First-principles data

[r2SCAN] Zn2VN3 (space group Cmc21): volume = 11.5 Å³/atom
[PET-OMAD-S (machine-learned potential)] trigonal ordered Ga0.125Al0.875Sb (space group P3m1, no. 156): lowest optical phonon at the zone centre (negative if imaginary) = 24.20 cm⁻¹, mean lattice thermal conductivity at 300 K = 22.66 W/(m K), lattice thermal conductivity across the c axis at 300 K = 24.39 W/(m K), lattice thermal conductivity along the c axis at 300 K = 19.21 W/(m K), mean lattice thermal conductivity at 300 K with a single isotope of each element = 23.00 W/(m K)
[PET-OMAD-S (machine-learned potential)] orthorhombic BeHgS2 (space group Pmc21, no. 26): shear modulus (Hill average) = 31.45 GPa, Young's modulus (Hill average) = 82.57 GPa, Poisson's ratio (Hill average) = 0.313, longitudinal speed of sound in a polycrystal = 4.382 km/s, transverse speed of sound in a polycrystal = 2.288 km/s, elastic Debye temperature = 286.0 K
[r²SCAN+rVV10 with HSE06 band edges] triclinic Cd(CH4N2S)2(SCN)2·2H2O (space group P-1, no. 2), sulfur on the oxygen site (S_O), μ_i fixed by the host's decomposition phases (remark: further charges may be stable): formation energy with Fermi level at valence band top (charge 0) = 0.55 eV
[r²SCAN+rVV10] monoclinic La6SiSe2S3 (space group C2/m, no. 12): absorption of a small sphere in water (400 to 700 nm) = 23 μm²/μm³, absorption of a small sphere in water (700 to 1350 nm) = 19 μm²/μm³
[r2SCAN] BaLuHO2 (space group P3221): energy above hull = 0.0 meV/atom, cohesive energy = 5.57 eV/atom, density = 7.27 g/cm³
[r²SCAN+rVV10] monoclinic Pb2Pt3O8 (space group C2/m, no. 12): formation energy = -0.86 eV/atom
[r²SCAN + spin-orbit coupling] FeTiSbO6 (space group P-31c): magnetic anisotropy constant = -0.29 MJ/m³, magnetic anisotropy energy = -0.18 meV per magnetic atom
[r²SCAN+U] GdNi7O12 (space group Im-3): states at the Fermi level per eV per atom of its element (Gd 5d) = 0.014, states at the Fermi level per eV per atom of its element (Gd 4f) = 0.003, states at the Fermi level per eV per atom of its element (Ni 3d) = 0.15, states at the Fermi level per eV per atom of its element (O 2p) = 0.16
[r2SCAN] monoclinic MnV2Te4 (space group C2/m, no. 12): states at Fermi level with spin-orbit coupling = 0.28 per eV per atom
[r²SCAN+U] orthorhombic Na2CoF4 (space group Pbam, no. 55): energy above hull = 0.0 meV/atom, density = 3.57 g/cm³
[WC] CaZn2As2 (space group P-3m1): hole mass (harmonic mean over directions) = 0.142 m_e
[HSE06] monoclinic Cs4Re6S13 (space group C2/c, no. 15): calculated band gap = 2.20 eV
[r2SCAN] monoclinic Sr2BiTaO6 (space group C2/m, no. 12): energy above hull = 46 meV/atom, cohesive energy = 5.84 eV/atom, density = 7.43 g/cm³, formation energy with spin-orbit coupling = -2.702 eV/atom
[a calculation of effective masses (r²SCAN on HSE06's structure, without spin-orbit coupling)] trigonal Ca4Bi2O9 (space group P-3c1, no. 165): density-of-states mass of the electrons = 0.51 mₑ, density-of-states mass of the holes = 7.22 mₑ, mean hole mass = 3.88 mₑ, electrons' least distance to the next band, among the states near their edge = 0.42 eV, electron mass in the lightest direction = 0.53 mₑ, electron mass in the heaviest direction = 0.53 mₑ
[HSE06] Y5.333Sc0.667WO12 (space group R-3), random alloy: calculated band gap = 4.58 eV
[r2SCAN] WSi2/Ga2AsSb(001): interface energy = 1.74 J/m²
[HSE06] Au3NbTe4 (space group P-43m), W on Nb's site: transition level above valence band (+1/0) = 0.93 eV, transition level below conduction band (+1/0) = 0.65 eV, transition level above valence band (0/-1) = 1.42 eV, transition level below conduction band (0/-1) = 0.16 eV
[HSE06] chalcopyrite ZnSiN2: formation energy = -0.87 eV/atom
[r2SCAN] tetragonal CaThH4 (space group P4/mmm, no. 123): resistivity times mean free path along worst axis = 27.6 ×10⁻¹⁶ Ω m²
[r²SCAN+rVV10] Imm2 Cu2GeTe3(010) on Fm-3m KH(100) (remark: this method failed a lab check: work of separation): work of separation = 0.335 J/m²
[r2SCAN] kyawthuite (BiSbO4) (space group C2/c): volume = 13.5 Å³/atom [measured: volume 12.86 Å³/atom (293 K, diffraction)]
[r2SCAN] cubic Ti2ZnGa (space group Fm-3m, no. 225): site moments (Ti) = 0.34 μB
[HSE06] triclinic MgIn4Bi3 (space group P-1, no. 2): calculated band gap with spin-orbit coupling = 0.00 eV
[SCAN] L12 PtPd3, (001) biaxial strain, ε = -2%: volume = 14.5 Å³/atom
[r²SCAN+rVV10 and r²SCAN] trigonal PbBi4Te7 (space group P-3m1, no. 164): electron Frohlich coupling = 0.371, electron polaron binding = 5.4 meV, electron polaron mass = 0.18 m_e, hole Frohlich coupling = 0.375, hole polaron binding = 5.4 meV, hole polaron mass = 0.19 m_e
[r2SCAN] cubic VIrSn (space group F-43m, no. 216): electron Frohlich coupling = 0.198, electron polaron binding = 6.1 meV, electron polaron mass = 0.47 m_e, hole Frohlich coupling = 0.283, hole polaron binding = 8.7 meV, hole polaron mass = 1.1 m_e
[r2SCAN] tetragonal Sc4CoZn3 (space group P4/mmm, no. 123) (remark: metallic, and in good metals electrons carry most of the heat): bulk over shear modulus = 1.61, longitudinal sound speed = 5.55 km/s, transverse sound speed = 3.23 km/s, mean sound speed = 3.59 km/s, Debye temperature = 409 K, minimum lattice thermal conductivity = 0.98 W/(m K)
[r2SCAN] rhombohedral ScMg3In (space group R3m, no. 160): mean Bader charge (Sc) = 0.92 e, mean Bader charge (Mg) = 0.53 e, mean Bader charge (In) = -2.50 e
[r²SCAN+rVV10] tetragonal Sn3Bi (space group P4/mmm, no. 123): reflectance (450 nm) = 92 %, reflectance (550 nm) = 92 %, reflectance (633 nm) = 92 %, reflectance (650 nm) = 92 %
[r²SCAN+rVV10] monoclinic C14H15ClO2 (space group P21, no. 4): hole mass (along b) = 9.5 m_e, hole mass (at 31° from the normal to the bc plane) = 10 m_e, hole mass (at 8° from [10−1]) = 40 m_e
[r²SCAN+U] triclinic Ca2Mn2O7 (space group P-1, no. 2): distance to the next valence band of its spin = 0.20 eV